Calculated properties

Q: What does r2SCAN+rVV10 give for NaSH (space group P4mm)?
A: The me* is 0.45 mₑ.

Task: estimate the r²SCAN result for NaVWO6 (space group P21/m).
Answer: theoretical density 5.01 g/cc and cohesive energy (E_coh) 5.83 eV/atom

Q: What does r²SCAN give for Cs2CrO2 (space group Cmcm)?
A: The magnetic moment is 0.00 Bohr magnetons per atom.

Task: estimate the SevenNet-0 (machine-learned potential) result for a ScTaMnCo(1 1 0) slab (space group P4mm) (slab thickness = 4.3 Å).
Answer: surface energy 1.64 J/m²

Q: What does r²SCAN give for B11 TiAg (space group P4/nmm) (-1.5% biaxial strain in the (001) plane)?
A: The average volume per atom is 16.9 Å³/atom.
As measured, unstrained TiAg (P4/mmm) has a volume of 17.17 Å³/atom (diffraction).

Task: estimate the r2SCAN with independent particles and HSE06's gap, at long wavelengths result for B4P4N4Se3 (space group P3).
Answer: zero-frequency birefringence at the independent-particle level 0.031 and long-wavelength refractive index (IPA) 1.88

Task: estimate the phonons alone in r2SCAN, at 300 K result for LaAg2Si2 (space group I4/mmm).
Answer: electron MFP at 300 K from r²SCAN 15.2 nm

Q: What does r²SCAN give for Cs2RbBiF6 (space group R3)?
A: The calculated lowest direct bandgap is 5.35 eV.

Q: What does HSEsol give for AgGaSiS4 (space group I222)?
A: The average volume per atom is 22.7 Å³/atom.

Q: What does GGA-PBEsol give for zinc-blende BP (space group F-43m) (remark: without LO-TO splitting)?
A: The highest optical phonon frequency at Γ is 811 1/cm.
Experiment gives it a highest zone-centre phonon of 794 cm⁻¹ (zinc blende, 300 K, Raman scattering).

Task: estimate the PBE0 result for magnesium metaphosphate (space group C2/c).
Answer: calculated lowest direct bandgap 8.64 eV, theoretical density 2.82 g/cc and E_hull (compound itself excluded from the hull) -36 meV/atom
Experimentally, MgP2O6 (amorphous) has a density of 2.43 g/cm³ (melt-quenched glass).

Q: What does r²SCAN give for K3Cu2O4 (space group Cmcm)?
A: The calculated lowest direct bandgap is 0.58 eV.

Q: What does HSE give for CaBi2Te4 (space group Pnma)?
A: The calculated lowest direct bandgap is 1.40 eV.

Task: estimate the r²SCAN result for PdPtGa4 (space group P4/mmm).
Answer: hyperbolic bandwidth 0.00 eV, CIELAB chroma 26, L* colour parameter 86, a* 2, CIE b* 26 and lowest plasma energy ħω_p over all polarisations 8.29 eV

Q: What does a thermal average over PBEsol's bands (fitted to HSE06's) give for RbAlTe2 (space group I4/mcm) (carriers: electrons)?
A: The m*_cond (electrons, HSE06 bands) is 0.372 mₑ.

Task: estimate the GGA-PBEsol result for ZnCd3O4 (space group Pm-3m).
Answer: ΔEf -1.08 eV/atom